Calculated properties

crystal; symmetry; case; functional; remark; result; experiment
Sc3RuAl3Ge2; P-62m; -; r²SCAN; -; bulk modulus 112 GPa; -
Rb2AgZrOF5; I4mm; at the lattice parameters of Rb2NaZrOF5; r2SCAN+D3(BJ)-ATM; -; "lowest optical phonon frequency at Γ (imaginary shown as negative) -93.38 cm^-1; average high-frequency dielectric constant 2.615; static refractive index n(0) averaged over directions 1.617; extraordinary minus ordinary refractive index 0.083"; -
BiIBr4; C2/c; -; r2SCAN shifted to the HSE06 gap with spin–orbit coupling; -; "calculated E_onset − Eg 0.28 eV; direct optical absorption onset E_onset at 10 μm⁻¹ 2.91 eV; α_dir(589 nm) 0.00 per μm; photovoltaic efficiency limit of a 0.5 μm film from direct optical transitions 13.9 %"; -
In5AlAs4Sb2; P3m1; Pb_{In} (site 2 of 5), 1/15 substitution; HSE06; -; calculated ε(lowest unoccupied) − ε(highest occupied) 0.000 eV; -
Sc2Au4Zn3; C2/m; -; r²SCAN; -; Fermi-level density of states g(EF) in the presence of SOC 0.45 per eV per atom; -
YPd6O8; Fm-3m; -; r²SCAN; -; Pd local moment 0.07 Bohr magnetons; -
Rb2Se2; P-62m; Sb_{Se}, 4h (1/3, 2/3, z) site with z = 0.2, growth conditions minimizing the defect formation energy; r2SCAN+rVV10 with HSE06 band edges; -; ΔHf (EF = E_VBM + Eg/2) 2.62 eV; -
YCo3B2; P6/mmm; -; r²SCAN; -; "second-order elastic constant C11 402 GPa; second-order elastic constant C12 98.3 GPa; second-order elastic constant C13 131 GPa; second-order elastic constant C33 335 GPa; second-order elastic constant C44 144 GPa"; -
Cs3Mo4O4(PO4)3; P1; at 300 K; r2SCAN+U; -; volumetric specific heat at constant volume 1.50 MJ/(m³ K); -
Ta6Mn5Fe; Immm; -; r²SCAN; -; "logarithmic volume derivative of the magnetic moment 3.45; bulk modulus −V(∂P/∂V) 246 GPa"; -
In2UBr4F2; C2/m; -; r2SCAN+rVV10; -; mean atomic volume 28 Å^3/atom; -
CaZrGeO5; P-1; calculated at 300 K; r²SCAN; -; "lattice thermal conductivity κL in the a direction 2.6 W m-1 K-1; κL,b 2.9 W m-1 K-1; c-axis lattice thermal conductivity 2.7 W m-1 K-1"; -
TbPO4; I41/amd; -; rVV10; without LO-TO splitting; highest phonon wavenumber at q = 0 (without LO–TO splitting) 989 cm^-1; highest zone-centre phonon = 1048 cm⁻¹ (295 K, micro-Raman)
GaMo3Te3; P-3; -; r2SCAN+rVV10; -; formation energy per atom -0.2 eV per atom; -
Rh2P on AlGaSb2(001); -; -; r2SCAN with HSE06 band edges; this method failed its lab check; "n-type Schottky barrier 0.63 eV; p-type Schottky barrier 0.22 eV"; -
L12 TiPd3; -; -; optB86b-vdW; -; "density of electronic states g(E) within roughly 0.2 eV on either side of the Fermi level 0.606 states/eV per atom; avg. Fermi velocity vF 2.030 10⁵ m/s"; -
CaCu5-type ThIr5; -; -; r²SCAN; -; "real part of the dielectric function at 633 nm -14; imaginary dielectric function ε2(633 nm) 21"; -
alpha-Ta2C; P-3m1; electrons; r2SCAN with spin–orbit coupling; The undoped crystal's own electrons and holes change the coefficient by 10 μV/K or more up to 10²¹ per cm³ at 300 K, up to 10²¹ at 600 K and up to 10²¹ at 900 K, and the second set's often at heavier doping and lower temperature too. Those values hang on the overlap, and on giving electrons and holes the same relaxation time. r2SCAN can close a real gap. HSE06 gives these bands no gap; "thermopower S with 1e+18 carriers/cm³ at 900 K -67 uV/K; thermopower S with 1e+19 carriers/cm³ at 900 K -67 uV/K; thermopower S with 1e+20 carriers/cm³ at 900 K -67 uV/K; thermopower S with 1e+21 carriers/cm³ at 900 K -64 uV/K"; -
Au2HfAl; P6_3/mmc; -; r²SCAN; -; "C_abs/V of a small sphere in water (400–700 nm) 13 μm²/μm³; C_abs/V of a small sphere in water (700–1350 nm) 4.4 μm²/μm³"; -
sodium metaborate; R-3c; calculated at 300 K; r²SCAN; -; "median mean free path Λ of thermal energy carriers 4.1 nm; median vg of heat-carrying phonons 2.6 km s⁻¹; thermal-conductivity-weighted median phonon lifetime 1.2 ps"; -
NbSeCl3; P2/c; -; r2SCAN with spin–orbit coupling; The undoped crystal's own electrons and holes change the coefficient by 10 μV/K or more up to 10¹⁹ per cm³ at 900 K, and the second set's often at heavier doping and lower temperature too. Those values hang on the gap, and on giving electrons and holes the same relaxation time. r2SCAN usually makes a gap too narrow. HSE06 gives these bands a gap of 1.81 eV; "intrinsic S at T = 600 K (DOS scattering model) -32 uV/K; intrinsic S at T = 900 K (DOS scattering model) -49 uV/K"; -
Pb2TiVO6; I4mm; -; r2SCAN+U; -; "convex hull distance ΔE_hull 8 meV atom⁻¹; mass per unit volume 7.50 g/cm3; formation energy E_f calculated with spin–orbit coupling (SOC) -2.246 eV per atom"; -
YMn6Ge6; P6/mmm; -; r²SCAN; -; "G 96.3 GPa; tensile modulus 233 GPa; Poisson's coefficient ν 0.21; mass per unit volume 7.49 g/cm3; bulk modulus −V(∂P/∂V) 132 GPa; A^U 0.12"; -
ZrAl3-type Pd3In; I4/mmm; -; r²SCAN; -; electronic density of states at the Fermi level N(EF) 0.19 per eV per atom; -